Task: estimate the r2SCAN meta-GGA result for CoFe15 (#221).
Answer: maximum atomic magnetic moment μ_max 2.81 Bohr magnetons, magnetization 2.58 T, Fermi-level spin polarization magnitude 65 % and E(lowest non-FM order) − E(FM) 163 meV per magnetic atom

Task: estimate the r2SCAN+rVV10 result for CrCuSe4V (#74).
Answer: maximum atomic magnetic moment μ_max 2.89 Bohr magnetons, magnetization 0.35 T, Fermi-level spin polarization magnitude 60 % and E(lowest non-FM order) − E(FM) 40 meV per magnetic atom

Q: What does r2SCAN+U give for FeMgO8P2Sr (#2)?
A: The maximum atomic magnetic moment μ_max is 3.39 Bohr magnetons, the magnetization is 0.00 T and the E(lowest non-FM order) − E(FM) is -1 meV per magnetic atom.

Task: estimate the r2SCAN+U result for CaFeO3 (#194).
Answer: maximum atomic magnetic moment μ_max 3.14 Bohr magnetons, magnetization 0.00 T and E(lowest non-FM order) − E(FM) -23 meV per magnetic atom
Experimentally, CaFeO3 (Pnma) has an ordered moment of 3.5 μB (for Fe, the larger of two Fe moments, in a spiral model, at 15 K, by neutron diffraction, on a powder).

Q: What does r2SCAN meta-GGA give for TaTi3 (#44) (remark: the magnetic order is undecided)?
A: The maximum atomic magnetic moment μ_max is 0.40 Bohr magnetons, the magnetization is 0.00 T, the Fermi-level spin polarization magnitude is 0.00 % and the E(lowest non-FM order) − E(FM) is -4 meV per magnetic atom.

Task: estimate the r2SCAN+U result for O3Rb2V (#64).
Answer: maximum atomic magnetic moment μ_max 0.65 Bohr magnetons, magnetization 0.00 T and E(lowest non-FM order) − E(FM) -49 meV per magnetic atom

Q: What does r2SCAN+U give for TaWO5 (Pba2)?
A: The maximum atomic magnetic moment μ_max is 0.36 Bohr magnetons, the magnetization is 0.00 T and the E(lowest non-FM order) − E(FM) is -28 meV per magnetic atom.

Q: What does r2SCAN meta-GGA give for MnPdPt2 (#123)?
A: The maximum atomic magnetic moment μ_max is 4.09 Bohr magnetons, the magnetization is 0.93 T, the Fermi-level spin polarization magnitude is 1 % and the E(lowest non-FM order) − E(FM) is 7 meV per magnetic atom.

Task: estimate the r2SCAN meta-GGA result for Ir2V (#141).
Answer: maximum atomic magnetic moment μ_max 0.55 Bohr magnetons, magnetization 0.12 T, Fermi-level spin polarization magnitude 44 % and E(lowest non-FM order) − E(FM) 10 meV per magnetic atom

Q: What does r2SCAN+rVV10 give for MnNb2S6Ta (#20) (remark: the magnetic order is undecided)?
A: The maximum atomic magnetic moment μ_max is 4.25 Bohr magnetons, the magnetization is 0.00 T, the Fermi-level spin polarization magnitude is 0.00 % and the E(lowest non-FM order) − E(FM) is -1 meV per magnetic atom.

Q: What does r2SCAN meta-GGA give for Cs2O10Ti5 (#63) (remark: the magnetic order is undecided)?
A: The maximum atomic magnetic moment μ_max is 0.36 Bohr magnetons, the magnetization is 0.08 T, the Fermi-level spin polarization magnitude is 100 % and the E(lowest non-FM order) − E(FM) is 0.0 meV per magnetic atom.

Q: What does r2SCAN+U give for Be4MnO5 (#36)?
A: The maximum atomic magnetic moment μ_max is 3.91 Bohr magnetons, the magnetization is 0.00 T and the E(lowest non-FM order) − E(FM) is -255 meV per magnetic atom.

Task: estimate the r2SCAN meta-GGA result for Co3Se8 (#148).
Answer: maximum atomic magnetic moment μ_max 0.52 Bohr magnetons, magnetization 0.06 T, Fermi-level spin polarization magnitude 100 % and E(lowest non-FM order) − E(FM) 7 meV per magnetic atom

Task: estimate the r2SCAN+U result for Cu4FeTiO6 (P1).
Answer: maximum atomic magnetic moment μ_max 3.97 Bohr magnetons, magnetization 0.00 T and E(lowest non-FM order) − E(FM) -12 meV per magnetic atom

Task: estimate the r2SCAN meta-GGA result for Fe2Co3Ga (P-3m1).
Answer: maximum atomic magnetic moment μ_max 3.00 Bohr magnetons, magnetization 1.71 T, Fermi-level spin polarization magnitude 64 % and E(lowest non-FM order) − E(FM) 116 meV per magnetic atom

Q: What does r2SCAN meta-GGA give for N3Sc4Zn (#194) (remark: the magnetic order is undecided)?
A: The maximum atomic magnetic moment μ_max is 0.04 Bohr magnetons, the magnetization is 0.03 T, the Fermi-level spin polarization magnitude is 42 % and the E(lowest non-FM order) − E(FM) is 1 meV per magnetic atom.

Q: What does r2SCAN meta-GGA give for MnOS3Sr2 (#1)?
A: The maximum atomic magnetic moment μ_max is 4.18 Bohr magnetons, the magnetization is 0.00 T and the E(lowest non-FM order) − E(FM) is -142 meV per magnetic atom.

Q: What does r2SCAN meta-GGA give for B2Mo2Ru (#127)?
A: The maximum atomic magnetic moment μ_max is 0.73 Bohr magnetons, the magnetization is 0.27 T, the Fermi-level spin polarization magnitude is 21 % and the E(lowest non-FM order) − E(FM) is 14 meV per magnetic atom.

Task: estimate the HSEsol result for MnIn31O32 (I4mm) (remark: the magnetic order is undecided).
Answer: maximum atomic magnetic moment μ_max 3.19 Bohr magnetons and magnetization 0.04 T

Q: What does r2SCAN meta-GGA give for HfSiY2 (#57) (remark: the magnetic order is undecided)?
A: The maximum atomic magnetic moment μ_max is 0.41 Bohr magnetons, the magnetization is 0.07 T, the Fermi-level spin polarization magnitude is 4 % and the E(lowest non-FM order) − E(FM) is 1 meV per magnetic atom.

Q: What does r2SCAN meta-GGA give for HfNb (#221)?
A: The maximum atomic magnetic moment μ_max is 0.98 Bohr magnetons, the magnetization is 0.00 T, the Fermi-level spin polarization magnitude is 0.00 % and the E(lowest non-FM order) − E(FM) is -24 meV per magnetic atom.

Task: estimate the r2SCAN+rVV10 result for Ga2NiZr6 (#189) (remark: the magnetic order is undecided).
Answer: maximum atomic magnetic moment μ_max 0.04 Bohr magnetons, magnetization 0.04 T, Fermi-level spin polarization magnitude 17 % and E(lowest non-FM order) − E(FM) 0.0 meV per magnetic atom

Q: What does r2SCAN meta-GGA give for Al3H2O6Pd (#164) (remark: the magnetic order is undecided)?
A: The maximum atomic magnetic moment μ_max is 0.09 Bohr magnetons, the magnetization is 0.01 T, the Fermi-level spin polarization magnitude is 7 % and the E(lowest non-FM order) − E(FM) is 0.0 meV per magnetic atom.

Task: estimate the r2SCANh result for CuMnO4V (#63).
Answer: maximum atomic magnetic moment μ_max 4.20 Bohr magnetons, magnetization 0.00 T and E(lowest non-FM order) − E(FM) -10 meV per magnetic atom

Q: What does r2SCAN meta-GGA give for Co2FePd2Rh (#38)?
A: The maximum atomic magnetic moment μ_max is 3.38 Bohr magnetons, the magnetization is 1.33 T, the Fermi-level spin polarization magnitude is 60 % and the E(lowest non-FM order) − E(FM) is 76 meV per magnetic atom.

Q: What does r2SCAN meta-GGA give for FOTi (#123) (remark: the magnetic order is undecided)?
A: The maximum atomic magnetic moment μ_max is 0.22 Bohr magnetons, the magnetization is 0.00 T, the Fermi-level spin polarization magnitude is 0.00 % and the E(lowest non-FM order) − E(FM) is -2 meV per magnetic atom.

Q: What does r2SCAN meta-GGA give for MoO5V (#85)?
A: The maximum atomic magnetic moment μ_max is 0.65 Bohr magnetons, the magnetization is 0.00 T and the E(lowest non-FM order) − E(FM) is -15 meV per magnetic atom.
In experiments on MoO5V (P4/n), the ordered moment is 0.41 μB (for V, 2 K, neutron powder diffraction).

Task: estimate the r2SCAN meta-GGA result for Ba3Ru2O9 (Cmcm) (remark: the magnetic order is undecided).
Answer: maximum atomic magnetic moment μ_max 0.90 Bohr magnetons, magnetization 0.22 T and E(lowest non-FM order) − E(FM) 1 meV per magnetic atom

Task: estimate the r2SCAN meta-GGA result for Bi4Ni3U3 (#220) (remark: the magnetic order is undecided).
Answer: maximum atomic magnetic moment μ_max 2.21 Bohr magnetons and magnetization 0.00 T

Task: estimate the DFT (PBEsol) result for Ru2TaV (#139).
Answer: maximum atomic magnetic moment μ_max 0.34 Bohr magnetons, magnetization 0.00 T, Fermi-level spin polarization magnitude 0.00 % and E(lowest non-FM order) − E(FM) -23 meV per magnetic atom

Q: What does r2SCAN meta-GGA give for YFe2Al10 (Cmcm)?
A: The maximum atomic magnetic moment μ_max is 0.85 Bohr magnetons, the magnetization is 0.00 T, the Fermi-level spin polarization magnitude is 0.00 % and the E(lowest non-FM order) − E(FM) is -6 meV per magnetic atom.

Q: What does r2SCAN meta-GGA give for Nb3Se4Te2Ti (#20) (remark: the magnetic order is undecided)?
A: The maximum atomic magnetic moment μ_max is 0.88 Bohr magnetons, the magnetization is 0.00 T, the Fermi-level spin polarization magnitude is 0.00 % and the E(lowest non-FM order) − E(FM) is -1 meV per magnetic atom.